First-principles data

formula & space group & system & method & cell volume per atom [A^3/atom] & experimental value \\
\hline
cubic perovskite caesium cadmium fluoride & Pm$\bar{3}$m & - & revPBE & 19.9 & - \\
ZnMg$_4$O$_5$ & C2/m & - & r²SCAN & 9.4 & - \\
CsCl-type YZn & - & - & AM05 & 22.0 & volume 22.56 Å³/atom (diffraction) \\
VNb2CN2 & P-6m2 & - & PBEsol & 10.1 & - \\
B3As2Sb & I-4m2 & - & PET-OMAD-S (machine-learned potential) & 15.0 & - \\
WVCN & P3m1 & - & r²SCAN & 9.6 & - \\
Al$_2$TaW & P4/mmm & - & LDA & 15.4 & - \\
MgCs$_2$SiO$_4$ & Cmc2$_1$ & - & r²SCAN & 18.8 & - \\
cubic perovskite CsCaF3 & Pm-3m & - & r²SCAN & 18.5 & - \\
Co$_3$Fe & P4/mmm & - & r²SCAN & 11.2 & - \\
LaB$_2$C$_2$ & P4/mbm & - & r²SCAN & 11.6 & volume 11.55 Å³/atom (diffraction) \\
ZrCo4P2 & P42/mnm & no spin & r²SCAN & 11.7 & - \\
AlBaGeH & P3m1 & - & r²SCAN & 21.5 & volume 21.32 Å³/atom (300 K, diffraction) \\
CsSrCrUO6 & F-43m & - & HSE06 & 13.9 & - \\
AuTcCl6 & P-1 & - & r²SCAN & 24.1 & - \\
CuKAsO$_4$ & I$\bar{4}$ & - & r²SCAN & 15.0 & - \\
InTl$_2$Cd & Fm$\bar{3}$m & - & r²SCAN & 27.5 & - \\
TaAlO$_4$ & Cmmm & - & r²SCAN & 10.3 & TaAlO4 (C2/m): volume 11.73 Å³/atom (diffraction) \\
KNaGa2Se4 & I422 & - & r²SCAN+rVV10 & 24.2 & - \\
Os$_3$ThSi$_2$ & P6/mmm & - & r²SCAN & 16.6 & - \\
BaK$_6$S$_4$ & P4$_2$/nmc & - & r²SCAN & 36.4 & - \\
AlGaP$_2$ & P$\bar{4}$m2 & - & PBEsol & 20.3 & - \\
Sc$_2$Hg$_4$O$_5$ & C2/m & - & r²SCAN & 16.6 & - \\
SbAl$_2$P$_2$As & P3m1 & - & PBEsol & 24.0 & - \\